First-principles data

r²SCAN+rVV10 gives cubic VN (100) deposited on cubic PtAl (110) an ideal work of separation of 1.63 J/m², a minimum interfacial distance of 1.85 Å and a ΔΦ (VN relative to PtAl) of -0.97 eV. r²SCAN with HSE06 band edges predicts that P on N's site in c-Zr3N4 in I-43d (in equilibrium with the phases into which the crystal would decompose) has a defect formation energy at the valence band maximum (q = +2) of 4.40 eV, a defect formation energy at the valence band maximum (q = +1) of 5.74 eV and a defect formation energy at the valence band maximum (q = 0) of 5.62 eV. r2SCAN predicts that VPO5 in P4/nmm (remark: doubtful: it includes the strain energy of another functional's geometry) has a heat of formation of -2.4 eV/atom. Experiment gives VPO5 (phase not stated) a formation enthalpy of -1658.5 kJ/mol (298 K). r2SCAN gives Dy2CuB8O16 in P21/c a one-dimensional r.m.s. amplitude of vibration of dysprosium atoms at 0 K of 0.031 Å, a one-dimensional r.m.s. amplitude of vibration of copper atoms at 0 K of 0.040 Å, a one-dimensional r.m.s. amplitude of vibration of boron atoms at 0 K of 0.051 Å and a one-dimensional r.m.s. amplitude of vibration of oxygen atoms at 0 K of 0.056 Å. r²SCAN + SOC predicts that MgCo6P4 in P-6m2 has a spin magnetisation of 0.19 T. r2SCAN gives AlAg2CuY4 in R-3m, No. 166 an Y 4d projected DOS at the Fermi level (states/eV per Y atom) of 0.88, a Cu 3d projected DOS at the Fermi level (states/eV per Cu atom) of 0.070, an Ag 4d projected DOS at the Fermi level (states/eV per Ag atom) of 0.082 and an Al 3p projected DOS at the Fermi level (states/eV per Al atom) of 0.51. r2SCAN gives PdRhLaSi2 in I-4m2, No. 119 an elastic shear modulus of 43.7 GPa, a tensile modulus of 118 GPa, a Poisson ratio of 0.35, a mass per unit volume of 7.53 g/cm^3, an incompressibility K of 127 GPa and a universal anisotropy index (5G_V/G_R + K_V/K_R − 6) of 3.6. a hybrid's calculation of manganese's light (HSE06 ΔSCF on r²SCAN+U's structure, scaled to measurement) gives CdMg2Se3 in Cc, No. 9 an E_em(Mn²⁺) of 2.229 eV. HSE06 predicts that Zn4CdS2Te3 in R3m, No. 160 (+1.6% isotropic strain within the (10-10) plane) has a lattice strain perpendicular to the (10-10) planes of -1.260 %. MACE-MPA-0 (machine-learned potential) gives PtFe in Amm2, No. 38 a wavenumber of the lowest-lying optical phonon at the Brillouin zone centre (negative if imaginary) of 81.32 cm-1. PBEsol gives CdMnGe in P4/nmm a magnetization M of 0.0 μ_B/atom. BEEF-vdW gives Ni9CrSc2 in P4/mmm, No. 123 (ε_[001] = +1.5%, uniaxial) a density of electronic states g(E) within roughly 0.4 eV on either side of the Fermi level of 1.014 states/eV per atom, a spin polarization near the Fermi level of 33.05 %, a maximum site-projected spin moment of 1.748 Bohr magnetons, a strain energy per atom of 1.194 meV per atom and a σ (uniaxial, tension positive) of 2.133 GPa. r²SCAN with HSE06 band edges gives a P_Si center in Al2MgSiN4 in I-42m, No. 121 a transition level ε(+1/0) measured from the VBM of 4.40 eV and a transition level ε(+1/0) measured down from the CBM of 0.08 eV. r²SCAN+rVV10 gives Ba2Al2S5 in C2/c a heat of formation of -1.9 eV/atom. HSE06 gives WSnO4 in Pnna (+1.5% biaxial strain in the (100) plane) a wavenumber of the lowest-lying optical phonon at the Brillouin zone centre (negative if imaginary) of -46.43 cm-1. r2SCAN gives NiFe in Cm, No. 8 a heat of formation of 0.0 eV/atom. HSE12s gives In3CuPt2La3 in P-62m, No. 189 a cell volume per atom of 24 Å³/atom. r²SCAN+U predicts that Bi24Cu7MnO48 in C2 has a heat of formation of -1.2 eV/atom. HSE06 + SOC predicts that negative charge carriers (e⁻) in MgCaSi in Pnma, No. 62 has a 300 K Seebeck coefficient when doped to 1e+18 carriers per cubic centimeter of -513 uV/K, a 300 K Seebeck coefficient when doped to 1e+19 carriers per cubic centimeter of -323 uV/K, a 300 K Seebeck coefficient when doped to 1e+20 carriers per cubic centimeter of -148 uV/K and a 300 K Seebeck coefficient when doped to 1e+21 carriers per cubic centimeter of -47 uV/K. HSE06+D3 predicts that CdAg2SiTe3Se in Cm, No. 8 has a theoretical min. direct gap of 1.26 eV, a bandgap calculated with spin–orbit coupling (SOC) of 1.11 eV, a mass per unit volume of 5.96 g/cm^3 and an energy above the convex hull of competing phases of 46 meV per atom. HSE06+D3(BJ) gives W2HfS8 in P-3m1, No. 164 a theoretical smallest valence-to-conduction band gap at the same k-point of 1.421 eV. r2SCAN gives a Hf/4H-SiC (0001) stack an interfacial energy per unit area (γ_int) of -0.16 J/m². r2SCAN predicts that Ni6Sc2Si in P-3m1, No. 164 has an electric field gradient V_zz at Sc of 0.57 ×10²¹ V/m², an electric field gradient asymmetry η at the scandium nucleus of 0.00, a Sc quadrupolar coupling magnitude of 3.04 MHz, a highest NQR transition frequency for Sc of 0.651 MHz, an electric field gradient V_zz at Ni of -2.97 ×10²¹ V/m² and an electric field gradient asymmetry η at the nickel nucleus of 0.14. r²SCAN+U+rVV10 gives alpha-CoI2 an average Bader charge of Co of 0.94 e and an average Bader charge of I of -0.47 e. r2SCAN predicts that BiCaSr2O6 in C2/m, No. 12 has a spontaneous magnetization of 0.076 T and a spin polarization of the density of states at the Fermi level of -99 %. LDA predicts that CuLaO2 in P63/mmc, No. 194 (remark: doubtful) has an orientationally averaged effective hole mass (harmonic average) of 1.983 m₀. HSE06 gives Pa2Y5O12 in C2/m, No. 12 a theoretical min. direct gap of 1.67 eV. DD-r²SCANH predicts that Li2GaRhO4 in P2/m (on the lattice of Li2InRhO4) has a theoretical bandgap energy of 4.0 eV. r²SCAN+rVV10 predicts that YbCs2Cl4 in I4/mmm, No. 139 has an average Bader charge of Cs of 0.87 e, an average Bader charge of Yb of 1.59 e and an average Bader charge of Cl of -0.83 e. r2SCAN gives Sn2Au2MgLu in P-4m2, No. 115 an intermediate-to-maximum principal plasma frequency ratio of 1, a solar absorptivity of a planar surface of 52 %, a luminous transmittance in daylight (10 nm film) of 25 %, a plasmonic FOM (−Re ε/Im ε) at 633 nm of 0.00, a reflectance R at λ = 633 nm of 41 % and an absolute reflectance anisotropy between polarizations at 633 nm of 3 points. r²SCAN+U predicts that Ti3Fe3Li4Sb2O16 in P1, No. 1 has a largest atomic magnetic moment of 3.93 Bohr magnetons, a spontaneous magnetization of 0.00 T and an energy of the lowest non-ferromagnetic order relative to the ferromagnetic state of -9 meV per magnetic atom. PBEsol predicts that PtSrGe3 in I4mm, No. 107 has an electron-phonon resistivity at 300 K of 20 μΩ-cm.